Simulation summary

rhombohedral Pb₆Si₃C (space group R3m) by PET-MAD-S 1.6 (machine-learned potential) -> volume 30.1 Å³ per atom
NaBaSrO6At (space group F-43m) by hybrid DFT (HSE06) -> volume 14.8 Å³ per atom
orthorhombic SrCa₂RhO₅ (space group Immm) by DFT (r2SCAN) -> volume 13.3 Å³ per atom
trigonal Cs₂RbBi₂Cl₉ (space group P321) by r²SCAN+rVV10 -> volume 32.8 Å³ per atom
La5Ru2Ag2 (space group Cmce) by DFT (r2SCAN) -> volume 27.4 Å³ per atom
cattierite (cobalt disulfide) by OFR2 -> volume 13.7 Å³ per atom [measured: volume 14.16 Å³/atom (295 K, diffraction)]
monoclinic Ge₂S₅ (space group Cm), no spin by r²SCAN+rVV10 -> volume 23.9 Å³ per atom
orthorhombic Zr₃RhIr₂ (space group Immm) by DFT (r2SCAN) -> volume 18.3 Å³ per atom
rhombohedral Cd₃Be₂SSe₄ (space group R3m) by r²SCAN+rVV10+SOC -> volume 23.0 Å³ per atom
tetragonal Pt₆CuSn (space group P4/mmm) by DFT (r2SCAN) -> volume 15.4 Å³ per atom
trigonal IrPt₂Al₂ (space group P3̄m1), at 20 GPa by vdW-DF3-opt1 -> volume 14.0 Å³ per atom
tetragonal Ba₃Tl₂O₆ (space group I4/mmm) by DFT (r2SCAN) -> volume 18.4 Å³ per atom
(C6H16O2N2)(HI2O6)(IO3) (space group P21) by r²SCAN+rVV10 -> volume 9.6 Å³ per atom [measured: volume 9.99 Å³/atom (293 K, diffraction)]
orthorhombic Ba₂CuS₃ (space group Immm) by DFT (PBEsol) -> volume 25.7 Å³ per atom
cubic indium monosulfide (space group Fm3̄m), at 1.5 GPa by MS-PBEl -> volume 22.3 Å³ per atom [measured: InS (Pnnm) at ambient pressure: volume 23.29 Å³/atom (diffraction)]
hexagonal YNi₂In (space group P6₃/mmc) by DFT (r2SCAN) -> volume 17.6 Å³ per atom
hexagonal zinc selenide (space group P6₃/mmc) by DFT (r2SCAN) -> volume 19.0 Å³ per atom [measured: ZnSe (F-43m): volume 22.76 Å³/atom (diffraction)]
GeSi3C6 (space group Cm) by DFT-LDA -> volume 9.6 Å³ per atom
triclinic Ga₂AlTe₄ (space group P1) by DFT (PBEsol) -> volume 30.8 Å³ per atom
La6In2Ge (space group P-62m) by DFT (r2SCAN) -> volume 33.3 Å³ per atom
rhombohedral bismuth telluride by DFT (PBE) -> volume 36.9 Å³ per atom [measured: volume 33.87 Å³/atom (diffraction)]
tetragonal La₁₂AlSn₃ (space group P4/mmm) by DFT (r2SCAN) -> volume 31.9 Å³ per atom
monoclinic Cr₂Ta₂C₃ (space group C2/m), +3% biaxial strain in the (010) plane by HISS -> volume 11.0 Å³ per atom
monoclinic LaMg₆Ge₂ (space group C2/m) by DFT (r2SCAN) -> volume 22.6 Å³ per atom
rhombohedral MgMnC₂O₆ (space group R3̄), -1% biaxial strain in the (10-10) plane by DFT (r2SCAN) -> volume 9.6 Å³ per atom
cubic Ti₃GeO (space group Pm3̄m) by DFT (r2SCAN) (remark: doubtful) -> volume 13.8 Å³ per atom
rhombohedral Ga₅N₄Sb (space group R3m), +1% biaxial strain in the (0001) plane by rev-vdW-DF2 -> volume 14.9 Å³ per atom
hexagonal potassium hexafluorogermanate (space group P6₃mc) by DFT (r2SCAN) -> volume 14.5 Å³ per atom [measured: K2GeF6 (P-3m1): volume 14.13 Å³/atom (diffraction)]
Mg8FeIr7F48 (space group R-3) by DFT (r2SCAN) -> volume 12.5 Å³ per atom
monoclinic AgCuP₂S₂ (space group P2₁/m) by DFT (r2SCAN) -> volume 18.9 Å³ per atom
Ag2BeSnS4 (space group I-4) by DFT (r2SCAN) -> volume 21.2 Å³ per atom
RhPtAgAl (space group F-43m) by r²SCAN+SOC -> volume 15.1 Å³ per atom